Computed values

With r²SCAN, we obtain for CaMgSn (space group Pnma) an average on-site force constant of Ca of 53 N/m, an average on-site force constant of Mg of 63 N/m and an average on-site force constant of Sn of 84 N/m.

With GGA-PBEsol, we obtain for ScY2LuO6 (space group P3m1) an elastic stiffness constant C13 of 106.0 GPa, an elastic stiffness constant C33 of 186.2 GPa, an elastic stiffness constant C44 of 85.37 GPa, a Voigt-Reuss-Hill Poisson ratio ν_VRH of 0.397, a longitudinal wave velocity of the polycrystalline aggregate of 5.553 km/s and a transverse elastic wave velocity in the polycrystal of 2.299 km/s.

With r²SCAN, we obtain for Ba3Pd2Ag3 (space group Cmcm) a mean atoms-in-molecules (AIM) charge on Ba of 1.26 e, a mean atoms-in-molecules (AIM) charge on Pd of -0.94 e and a mean atoms-in-molecules (AIM) charge on Ag of -0.63 e.

Calculations on Rb3MgGe2Br9 (space group P-3m1) with r²SCAN+rVV10 shifted to the HSE06 gap yield a calculated absorption onset relative to the band gap of 0.09 eV, a lowest photon energy with direct absorption coefficient α_dir ≥ 10 μm⁻¹ of 2.98 eV, a direct absorption coefficient at 589 nm of 0.00 per μm and an ideal solar cell efficiency for a 0.5 μm thick absorber with direct absorption only of 9.8 %.

With r²SCAN+rVV10, we obtain for aluminum replacing tin in stannous telluride (SnTe) (space group Pnma) (1 in every 16 substituted) a substitutional energy of 0.61 eV.

With r²SCAN, we obtain for Cu2MgSiS4 (space group Pmn21) a cell volume per atom of 18.6 Å³ per atom. Experimentally, Cu2MgSiS4 (Pmn21) has a volume of 18.83 Å³/atom (293 K, diffraction).

With r²SCAN+U, we obtain for CoPuF6 (space group R-3) a valence-band effective DOS at room temperature of 1.5e+21 cm⁻³, an energy offset ΔE to the next same-spin valence band of 0.00 eV and an energy separation between the spin-up and spin-down valence-band maxima of 1.04 eV.

Calculations on SrZnW2O8 (space group I-4) with GGA-PBEsol (remark: doubtful: two programs disagree under PBEsol) yield a reciprocal of the direction-averaged inverse hole effective mass of 2.064 m_0.

With r²SCAN with HSE06 band edges, we obtain for nickel replacing magnesium in Ag2MgGeS4 (space group I-4) (remark: further charges may be stable) a (+1/0) charge transition level above the VBM of 0.54 eV, a (+1/0) charge transition level below the CBM of 1.88 eV, a (0/−1) charge transition level above the VBM of 1.91 eV and a (0/−1) charge transition level below the CBM of 0.52 eV.

Calculations on antisite silicon on the arsenic sublattice in SiAs4Se8 (space group F-43m) with r²SCAN+rVV10 with HSE06 band edges yield a PL FWHM (300 K, hole capture, initial charge -1) of 0.27 eV.

Calculations on AgMgPt2O6 (space group Cmmm) with r²SCAN yield a formation energy per atom of -0.99 eV per atom.

With r²SCAN, we obtain for Cu2ZnIn2S5 (space group Cm) a highest phonon frequency ω_max of 353 cm^-1, a phonon band center of 194 cm^-1, a first-moment Debye temperature of 371 K, a maximum phonon gap of 71 cm^-1, a ZPE of 36.0 meV atom⁻¹ and a gravimetric heat capacity at constant volume (298 K) of 0.392 J g⁻¹ K⁻¹.

With r²SCAN+U, we obtain for Sr2NiRhO6 (space group P2_1/c) a magnetic moment per atom of 0.00 μB per atom.

With r²SCAN + spin-orbit coupling, we obtain for Ti2Co3Zn2 (space group R-3m) a titanium orbital moment m_orb for S ∥ a of -0.007 Bohr magnetons.

With r²SCAN+rVV10 with HSE06 band edges, we obtain for the rhombohedral trifluoride-type aluminum fluoride (11−20)/vanadium(110) interface an electron Schottky barrier of 3.30 eV.

Calculations on LaMnFeC2 (space group I-4m2) with r²SCAN yield an interband contribution to ε2 at 3 eV of 12 and an interband contribution to ε2 at 5 eV of 11.

With r²SCAN+rVV10, we obtain for K2SiP2 (space group Ibam) (at T = 300 K) a phonon thermal conductivity along the a axis of 1.8 W/m-K, a LTC along the b-axis of 1.5 W/m-K and a c-axis lattice thermal conductivity of 4.8 W/m-K.

With r²SCAN, we obtain for K3SnSe3 (space group P21/c) an Eg (r2SCAN, no SOC) of 2.12 eV.

With r²SCAN, we obtain for Ba3Cr2S6 (space group R-3c) (at T = 300 K) a cubic-to-harmonic force ratio in percent at classical thermal displacements of 18, a 4ph percentage of the scattering rate of heat-carrying modes of 4 and a coherences' conductivity κC as a percentage of total lattice thermal conductivity of 11.

Calculations on Ti2Nb3Mo4 (space group P-3m1) with r²SCAN yield an average Bader volume of Ti of 10.5 Å3, an average Bader volume of Nb of 16.3 Å3 and an average Bader volume of Mo of 19.5 Å3.

Calculations on MgAuAl (space group Cmcm) with r²SCAN yield a cell volume per atom of 18.0 Å³ per atom.

Calculations on Ba2ZnIn4Ga3 (space group P-4m2) with r²SCAN yield a 5d-projected local density of states at the Fermi level per eV per barium atom of 0.29, a 3d-projected local density of states at the Fermi level per eV per zinc atom of 0.007, a 5s-projected local density of states at the Fermi level per eV per indium atom of 0.049, a 5p-projected local density of states at the Fermi level per eV per indium atom of 0.27, a 4s-projected local density of states at the Fermi level per eV per gallium atom of 0.026 and a 4p-projected local density of states at the Fermi level per eV per gallium atom of 0.25.

Calculations on Sc2Fe3Co (space group R-3m) with r²SCAN (remark: metallic, and in good metals electrons carry most of the heat) yield a B/G of 1.68, a longitudinal sound velocity of 6.15 km/s, a S-wave velocity VS of 3.54 km/s, a Debye-averaged speed of sound of 3.93 km/s, a Debye temperature θD of 480 K and a glass limit of κ_lat of 1.2 W/m-K.

With r²SCAN+rVV10, we obtain for a film of silica(100) [P4_12_12] on t-HfO2(100), coincidence cell 2 a minimum atom–atom distance between film and substrate of 1.62 Å.

Calculations on InGa3O6 (space group Cm) with r²SCAN yield a theoretical density of 5.97 g cm⁻³, an energy relative to competing phases of 96 meV atom⁻¹ and a cohesive energy Ec of 4.73 eV per atom.

With r²SCAN+rVV10 shifted to the HSE06 gap, we obtain for Rb2IBr (space group R-3m) a lowest photon energy with direct absorption coefficient α_dir ≥ 1 μm⁻¹ of 4.93 eV, a calculated absorption onset relative to the band gap of 0.05 eV, a lowest photon energy with direct absorption coefficient α_dir ≥ 10 μm⁻¹ of 5.98 eV, a direct absorption coefficient at 589 nm of 0.00 per μm and an ideal solar cell efficiency for a 0.5 μm thick absorber with direct absorption only of 0.0 %.

Calculations on Ba2IrSi (space group P-3m1) with r²SCAN yield a D(EF) with spin-orbit interaction of 0.44 per eV per atom.

Calculations on BaCu2In(10-10) surface (space group P6_3/mmc) (film thickness 11.7 Å) with r²SCAN yield an average distance from each atom to its closest neighbor of 2.693 Å, a film thickness measured between the outermost atomic centers of 10.54 Å and a smallest interatomic separation of 2.454 Å.

With r²SCAN+rVV10, we obtain for MnFeSe2 (space group P-4m2) a ΔE_hull of 87 meV atom⁻¹, a cohesive energy Ec of 4.02 eV per atom and a theoretical density of 5.06 g cm⁻³.

Calculations on K2VSbSe2S3 (space group P2_1/m) with r²SCAN+rVV10 yield a cell volume per atom of 29.0 Å³ per atom.

Calculations on La10Ge3Bi3 (space group P-62m) with r²SCAN yield a ρ × λ (worst axis) of 54.6 ×10⁻¹⁶ Ω m² and a spin polarization of the current of 73 %.

With r²SCAN, we obtain for Rb4Nb2Si8O23 (space group P-1) a maximum polar LO phonon wavenumber of 1204 cm^-1.